- Al3 Ca2 Si4(010) surface in Cmc21, terminated by 2 Si, with Al beneath: r2SCAN outward relaxation of surface Si atoms relative to the slab center -0.20 Å
- cubic hafnium tungstate, aluminum atom occupying a hafnium lattice site (AlHf): r2SCAN with HSE06 band edges (remark: further charges may be stable) unpaired electron number in the q = 0 state 1, unpaired electron number in the q = -1 state 0.00
- Fe1 Pb1 Rh4 Sn1 Zn1 in I-4m2: vdW-DF-cx density of states within about 0.4 eV of the Fermi energy 0.678 states/eV per atom, spin polarisation of the electronic states near the Fermi level -55.52 %, largest single-site spin moment (m_max) 3.073 Bohr magnetons
- Y3NiAl3Ge2 in P-62m: r2SCAN ρλ along the worst axis 30.2 ×10⁻¹⁶ Ω m²
- ZrNb2Tc3 in P4/mmm: r2SCAN R(450 nm) 59 %, R(550 nm) 63 %, R(633 nm) 63 %, R(650 nm) 61 %
- B3 F12 Fe1 in P63/m: r2SCAN+U+rVV10 bulk modulus divided by modulus of rigidity 1.73, longitudinal speed of sound 4.05 km s⁻¹, shear wave velocity 2.32 km s⁻¹, mean acoustic wave velocity 2.58 km s⁻¹, Debye temperature θ_D 344 K, minimal lattice thermal conductivity (k_min) 0.97 W/(m K)
- Cd1 Cl6 Rb4 in R-3c, neutral vacancy on the cadmium sublattice (VCd), Cd-rich: r2SCAN+rVV10 (remark: ends as Cl on Cd's site beside a vacancy of Cl) formation energy 5.63 eV
- Ba1 Pt1 Si3 in I4mm: r2SCAN density ρ 7.016 g cm⁻³, nearest-neighbor distance averaged over all atoms 2.651 Å, unit cell dimension a 4.422 Å, c-axis length 10.09 Å, average distance from the Si site to the atoms in its nearest-neighbour shell 2.562 Å; vs measured: a = 4.409 Å (X-ray powder diffraction)
- OsC6N4H8Cl4 in P-1: r2SCAN+rVV10 E(VB) − E(VB−1) in the spin channel of the valence-band maximum 0.39 eV
- B2 Mn1 O6 Zr1 in R-3: r2SCAN + spin-orbit coupling anisotropy constant K 0.016 MJ/m³, magnetocrystalline anisotropy energy 0.010 meV per magnetic atom
- Ru3 Ta4 W1 in I4/mmm: r2SCAN ħω_p (intraband, unscreened) 4.11 eV, unscreened plasma energy (minimum over polarisation directions) 3.20 eV, lowest bulk plasmon energy 15.97 eV, solar absorptance of an opaque sample 41 %, fraction of daylight transmitted by a 10-nm-thick film 12 %, width of the energy range where the principal components of Re ε differ in sign 0.00 eV
- B12 H20 N2 in Fm-3: r2SCAN+rVV10 (remark: has imaginary modes) largest imaginary phonon frequency -126 cm⁻¹, maximum phonon wavenumber 3430 cm⁻¹, highest zone-centre LO frequency 3428 cm⁻¹
- La4ZnIn2 in R-3m: r2SCAN AFM–PM transition temperature T_N 70 K, mean-field critical temperature 107 K, bandwidth of the spin-wave dispersion 319 meV
- WN(10-10) [P-6m2]/SrBi2O4(100) [C2/m] stack: r2SCAN+rVV10 (remark: this method failed a lab check: work of separation) work of separation per unit area 0.51 J m-2
- Cu1 Ga3 Sr2 in Fmmm: r2SCAN average Bader volume of Sr 20.3 Å³, average Bader volume of Cu 23.6 Å³, average Bader volume of Ga 28.0 Å³
- Pd1 Pt2 Sn1 in P4/mmm: r2SCAN elastic stiffness constant C11 280 GPa, elastic stiffness constant C12 163 GPa, elastic stiffness constant C13 166 GPa, elastic stiffness constant C33 283 GPa, elastic stiffness constant C44 79.1 GPa, elastic stiffness constant C66 89.2 GPa
- SeS in C2: r2SCAN+rVV10 (remark: has imaginary modes) largest imaginary phonon frequency -34 cm⁻¹, maximum phonon wavenumber 421 cm⁻¹, highest zone-centre LO frequency 421 cm⁻¹
- Rb2Pt(CN)4 (rubidium tetracyanoplatinate) in Imma, hole transport: r2SCAN + spin-orbit coupling (S²σ/τ)_max at T = 300 K 17 ×10¹⁰ W/(m K² s), (S²σ/τ)_max at T = 600 K 22 ×10¹⁰ W/(m K² s), (S²σ/τ)_max at T = 900 K 25 ×10¹⁰ W/(m K² s)
- Cd1 F6 Mo1 in R-3, on the lattice of ZnMoF6: r2SCAN largest single-site spin moment (m_max) 1.267 Bohr magnetons
- Ag1 F6 Ru1 in P-31c: r2SCAN elastic shear modulus 6.6 GPa, Young modulus 17.4 GPa, Poisson's ratio ν 0.32, density ρ 4.56 g cm⁻³, B 16.4 GPa, Ranganathan–Ostoja-Starzewski anisotropy index 3.8
- Co12 Mn5 Y2 in R-3m: r2SCAN maximum local magnetic moment 3.53 Bohr magnetons, saturation magnetization 1.64 T, magnitude of the spin polarisation of the Fermi-level density of states 30 %, min(E_non-FM) − E_FM 33 meV per magnetic atom
- B1 La2 Rh6 in Fm-3m: r2SCAN real permittivity ε′ at 633 nm -0.47, Im(ε) at 633 nm 15
- Cs4Ag2AsSb in Amm2: PBEsol (remark: doubtful) electron effective mass m* 0.43 m_e
- P4 S14 Zr3 in C2/m: HSE06 theoretical minimum direct energy gap 1.33 eV
- C5H6LiN3O3 in P21/c: r2SCAN+rVV10 conduction-band density-of-states effective mass 10 m_e, conduction band effective density of states N_c at 300 K 8.1e+20 per cm³, energy distance from the lowest conduction band to the next 0.00 eV, effective hole mass 22 m_e, m_h* (DOS) 20 m_e, N_V (300 K) 2.3e+21 per cm³
- Mn5Si3-type pentatitanium trisilicide: r2SCAN resistivity ρ_a at T = 300 K 63 micro-ohm cm, resistivity ρ_c at T = 300 K 30 micro-ohm cm; vs measured: resistivity = 50 μΩ cm (D8_8), resistivity = 50 μΩ cm (hexagonal, 293 K)
- Ga1 N2 Ti7 in Fm-3m: HSE06 density of states within about 0.2 eV of the Fermi energy 0.857 states/eV per atom
- Co2 Fe9 Mo3 in Amm2: r2SCAN (remark: doubtful) magnetic moment 1.80 Bohr magnetons per atom
- 3R-molybdenum ditelluride in R3m, hole transport: r2SCAN + spin-orbit coupling (remark: The undoped crystal's own electrons and holes change the coefficient by 10 μV/K or more up to 10¹⁹ per cm³ at 900 K, and the second set's often at heavier doping and lower temperature too. Those values hang on the gap, and on giving electrons and holes the same relaxation time. r2SCAN usually makes a gap too narrow. HSE06 gives these bands a gap of 1.18 eV) 300 K Seebeck coefficient when doped to 1e+18 carriers per cubic centimeter 589 μV/K, 300 K Seebeck coefficient when doped to 1e+19 carriers per cubic centimeter 393 μV/K, 300 K Seebeck coefficient when doped to 1e+20 carriers per cubic centimeter 212 μV/K, 300 K Seebeck coefficient when doped to 1e+21 carriers per cubic centimeter 70 μV/K
- Sc3FePd2 in P4/mmm: r2SCAN V/N 17.4 Å³/atom
- Ca4Bi2O in I4/mmm, holes: r2SCAN + spin-orbit coupling (remark: The undoped crystal's own electrons and holes change the coefficient by 10 μV/K or more up to 10¹⁸ per cm³ at 900 K, and the second set's often at heavier doping and lower temperature too. Those values hang on the gap, and on giving electrons and holes the same relaxation time. r2SCAN usually makes a gap too narrow. HSE06 gives these bands a gap of 0.87 eV) 600 K Seebeck coefficient when doped to 1e+18 carriers per cubic centimeter 477 μV/K, 600 K Seebeck coefficient when doped to 1e+19 carriers per cubic centimeter 284 μV/K, 600 K Seebeck coefficient when doped to 1e+20 carriers per cubic centimeter 119 μV/K
- ordered MoSe1.5Te0.5 in R3m: PBEsol+DMFT largest paramagnetic-state d-shell local moment at long times 0.000 Bohr magnetons, max. instantaneous d moment 1.786 Bohr magnetons